{"formula": "ZnS (R3m, hexagonal axes, 96 atoms per cell, diffraction)", "source": "experimental", "unit cell volume": "1899 Å³, or 19.78 Å³ per atom"}